Simulation summary

phonons alone in r2SCAN, at 300 K gives BaMg3Hg2 (space group P6/mmm) a mean free path of electrons at 300 K in r2SCAN of 6.7 nm.

In experiments on Li2S (Fm-3m), the highest zone-centre phonon is 373 cm⁻¹ (powder, Raman spectroscopy). PET-MAD-S 1.6 (machine-learned potential) gives antifluorite Li2S (space group Fm-3m) (remark: without LO-TO splitting) a highest zone-center phonon frequency of 373 cm-1.

r2SCAN, of the electrons alone, at long wavelengths predicts that RbNaSiO3 (space group P2_1) has a refractive index of 1.575 and a birefringence of 0.026.

r2SCAN+rVV10 predicts that Li5In2Al3S10 (space group C222) has a formation energy of -1.33 eV/atom.

PBE0@PBE predicts that Cd3S2Se (space group I-4m2) has a calculated band gap of 2.48 eV.

HSE06 hybrid DFT gives Ba(N3)Cl (space group P2_1/m) a calculated least direct gap of 5.54 eV.

DFT-LDA predicts that CdGeN2 (cadmium germanium nitride) (space group R-3m) has a mean electron effective mass of 0.14 m_e.

r2SCAN+rVV10 gives Gd2Fe2Br (space group P6_3/mmc) a density of 7.69 g/cm³, an energy above competing phases of 6 meV/atom, a cohesive energy of 4.57 eV/atom and a states at Fermi level of 0.28 per eV per atom.

r2SCAN meta-GGA predicts that OsRh (space group P-6m2) has a volume of 13.8 Å³/atom.

In experiments on KLaO2 (R-3m), a = 3.7, c = 18.71 Å (α-NaFeO2 type, X-ray powder diffraction) and the density is 4.68 g/cm³ (α-NaFeO2 type, powder, directly measured, not X-ray density). DFT (PBEsol) predicts that KLaO2 (space group R-3m) has a lattice constant a of 3.690 Å, a lattice constant c of 18.53 Å, a density of 4.789 g/cm³ and a mean distance to the nearest neighbour of 2.543 Å.

r2SCAN meta-GGA predicts that Ti4VW4 (space group I4/mmm) has a density of 11.36 g/cm³, an energy above competing phases of 83 meV/atom, a cohesive energy of 6.11 eV/atom and a states at Fermi level of 1.28 per eV per atom.

r2SCAN meta-GGA predicts that LiMn2Ge (space group F-43m) has a spin polarisation of a current along its best direction of 0.0 %, a largest altermagnetic splitting of 0.00 eV and a mean altermagnetic splitting of 0.000 eV.